{"compound": "orthorhombic PdS2", "space_group": "Pbca", "system": "holes", "method": "HSE06+SOC", "S at carrier concentration 1e+18 cm⁻³ and T = 900 K [μV/K]": 272, "S at carrier concentration 1e+19 cm⁻³ and T = 900 K [μV/K]": 423, "S at carrier concentration 1e+20 cm⁻³ and T = 900 K [μV/K]": 239, "S at carrier concentration 1e+21 cm⁻³ and T = 900 K [μV/K]": 76}
{"compound": "KLiRuF6", "space_group": "P312, No. 149", "method": "r²SCAN shifted to the HSE06 gap", "ordinary-ray index of refraction at a wavelength of 589 nm": 1.53, "refractive index at 589 nm for light polarized along c": 1.51}
{"compound": "AgRh5Se8", "space_group": "F-43m, No. 216", "method": "r²SCAN", "minimum rhodium–selenium bond distance d_min [angstrom]": 2.44, "minimum silver–selenium bond distance d_min [angstrom]": 2.54}
{"compound": "Sr2NiZn3Ga4", "space_group": "P-4m2, No. 115", "method": "r²SCAN", "average Bader volume of Sr [Å³]": 18.8, "average Bader volume of Ni [Å³]": 17.9, "average Bader volume of Zn [Å³]": 18.9, "average Bader volume of Ga [Å³]": 20.9}
{"compound": "Li7UO6", "space_group": "R3, No. 146", "method": "r²SCAN+U", "cell volume per atom [Å^3/atom]": 10.2}
{"compound": "LaFeAl4", "space_group": "Pmma, No. 51", "method": "r²SCAN", "total magnetic moment per atom [μB/atom]": 0.00}
{"compound": "rock-salt zirconium nitride", "system": "-3% uniaxial strain along [111]", "method": "r²SCAN", "cell volume per atom [Å^3/atom]": 11.9, "experiment": "unstrained ZrN (Fm-3m): volume 11.99 Å³/atom (diffraction)"}
{"compound": "Hf2Ni9Al", "space_group": "P4/mmm, No. 123", "method": "r²SCAN", "ρλ along the worst axis [×10⁻¹⁶ Ω m²]": 43.2, "degree of spin polarization of the current [%]": 6}
{"compound": "Rb2NaTlBr4", "space_group": "P2/m, No. 10", "method": "r²SCAN+rVV10", "hole effective mass m_h* at 9° from [001] [m0]": 1.1, "hole mass along the b-axis [m0]": 3.0, "hole effective mass at 9° from the a* axis [m0]": 3.9}
{"compound": "P42/mmc PtS(110) on I4/mcm SrS2(100)", "method": "r²SCAN+rVV10 with HSE06 band edges", "valence band offset E_v(PtS) − E_v(SrS2) [eV]": -0.24, "conduction band offset E_c(PtS) − E_c(SrS2) [eV]": -1.05}
{"compound": "SrCu4P2", "space_group": "R-3m, No. 166", "method": "r²SCAN", "4d-projected local density of states at the Fermi level per eV per strontium atom": 0.47, "3d-projected local density of states at the Fermi level per eV per copper atom": 0.075, "3p-projected local density of states at the Fermi level per eV per phosphorus atom": 0.21}
{"compound": "ZrS2(0001) (P-3m1) covered by Ho2O2Se(0001) (P-3m1)", "method": "r²SCAN+rVV10", "work of interfacial separation [J m-2]": 0.53, "shortest nearest-neighbor distance across the interface [angstrom]": 3.07, "interfacial dipole [eV]": -0.79}
{"compound": "Eu3Lu2Sb3O14", "space_group": "R-3m, No. 166", "method": "r²SCAN", "magnitude of the spin contribution to the europium magnetic moment in the presence of SOC [μB]": 6.40, "net spin moment μ_S from a spin-orbit calculation [μB per formula unit]": 19.89}
{"compound": "Ba2GaTiS5", "space_group": "Cmc2_1, No. 36", "method": "r²SCAN+rVV10", "gallium electric field gradient (V_zz) [×10²¹ V/m²]": -4.51, "EFG asymmetry parameter η at the Ga site": 0.52, "abs(C_Q) for Ga [MHz]": 18.6, "highest Ga NQR frequency [MHz]": 9.72, "titanium electric field gradient (V_zz) [×10²¹ V/m²]": 5.80, "EFG asymmetry parameter η at the Ti site": 0.20}
{"compound": "Ca3Ti2O7", "space_group": "I4/mmm, No. 139", "system": "electrons as charge carriers", "method": "HSE06+SOC", "(S²σ/τ)_max at T = 300 K [×10¹⁰ W/(m K² s)]": 7.9, "(S²σ/τ)_max at T = 600 K [×10¹⁰ W/(m K² s)]": 20, "(S²σ/τ)_max at T = 900 K [×10¹⁰ W/(m K² s)]": 32}
{"compound": "NaZr2TiF11", "space_group": "C2/m", "method": "r²SCAN+U", "conduction-band density-of-states effective mass [m0]": 7.4, "conduction band effective density of states N_c at 300 K [cm^-3]": 5e+20, "CB1–CB2 separation within the CBM spin channel [eV]": 0.16, "spin splitting between the conduction band edges [eV]": 0.05, "m_h [m0]": 14, "hole density-of-states effective mass [m0]": 7.6}